Simulation summary

Within r²SCAN, BiPd2Rh (P4/mmm) is found to have a distance to the convex hull of 68 meV atom⁻¹, a cohesive energy of 4.11 eV atom⁻¹, a DOS(EF) of 0.34 per eV per atom, a band-structure Sommerfeld coefficient γ_band of 3.20 mJ/(mol K²), a calculated density of 13.01 g/cm^3 and a heat of formation with spin-orbit effects included of -0.071 eV atom⁻¹.

Within r²SCAN, fluorite-type H2Nb is found to have a distance to the convex hull of 0.0 meV atom⁻¹, a cohesive energy of 3.97 eV atom⁻¹, a DOS(EF) of 0.31 per eV per atom, a band-structure Sommerfeld coefficient γ_band of 2.19 mJ/(mol K²) and a calculated density of 6.71 g/cm^3. When H2Nb (Fm-3m) is measured, the cohesive energy is 4.13 eV per atom.

BNiTa (Cmcm) (at 2 GPa) was studied in PBEsol+DMFT, where its coefficient of the T-linear term in the electronic heat capacity equals 3.006 mJ/(mol K²).

Within r²SCAN, Au2La3Si4 (C2/m) is found to have a distance to the convex hull of 1 meV atom⁻¹, a cohesive energy of 5.06 eV atom⁻¹, a DOS(EF) of 0.48 per eV per atom, a band-structure Sommerfeld coefficient γ_band of 10.17 mJ/(mol K²), a calculated density of 7.45 g/cm^3 and a heat of formation with spin-orbit effects included of -0.938 eV atom⁻¹.

AgBa2Ge4Pt3 (P-4m2) was studied in r²SCAN, where its distance to the convex hull equals 60 meV atom⁻¹, its cohesive energy equals 4.64 eV atom⁻¹, its DOS(EF) equals 0.50 per eV per atom, its band-structure Sommerfeld coefficient γ_band equals 11.7 mJ/(mol K²), its calculated density equals 9.83 g/cm^3 and its heat of formation with spin-orbit effects included equals -0.674 eV atom⁻¹.

Cu3Pu2Rh (R-3m) was studied in r²SCAN, where its cohesive energy equals 4.22 eV atom⁻¹, its DOS(EF) equals 0.81 per eV per atom, its band-structure Sommerfeld coefficient γ_band equals 11.52 mJ/(mol K²), its calculated density equals 12.98 g/cm^3 and its heat of formation with spin-orbit effects included equals -0.279 eV atom⁻¹.

Within PBEsol+DMFT, As2Ru2Sr (I4/mmm) is found to have a coefficient of the T-linear term in the electronic heat capacity of 4.445 mJ/(mol K²). Experimentally, it has a Sommerfeld coefficient of 4.1 mJ/(mol K²) (below 8 K, from the heat capacity, on a polycrystal).

AuRuSc2 (P4/mmm) was studied in PBEsol+DMFT, where its coefficient of the T-linear term in the electronic heat capacity equals 5.060 mJ/(mol K²).

MgCu2Zn (Fm-3m) was studied in r²SCAN, quasi-harmonic to first order, at constant pressure, with the electrons' part, if any, where its constant-pressure heat capacity Cp at room temperature computed with the r2SCAN functional equals 98.4 J/(mol K).

Within r²SCAN, GaGeMn (P4/nmm) is found to have a constant-volume heat capacity at 50 K of 23.4 J/(mol K), a constant-volume heat capacity at 100 K of 50.1 J/(mol K), a constant-volume heat capacity at 200 K of 66.9 J/(mol K), a constant-volume heat capacity at 298 K of 71.1 J/(mol K), a constant-volume heat capacity at 600 K of 73.8 J/(mol K) and a constant-volume heat capacity at 1000 K of 74.4 J/(mol K).

HfFeSb (P-62m) was studied in r²SCAN, where its distance to the convex hull equals 153 meV atom⁻¹, its cohesive energy equals 4.79 eV atom⁻¹, its DOS(EF) equals 0.42 per eV per atom, its band-structure Sommerfeld coefficient γ_band equals 3.00 mJ/(mol K²), its calculated density equals 10.85 g/cm^3 and its heat of formation with spin-orbit effects included equals -0.262 eV atom⁻¹.

GeLaNPd (P4/nmm) was studied in PBEsol+DMFT, where its coefficient of the T-linear term in the electronic heat capacity equals 3.936 mJ/(mol K²).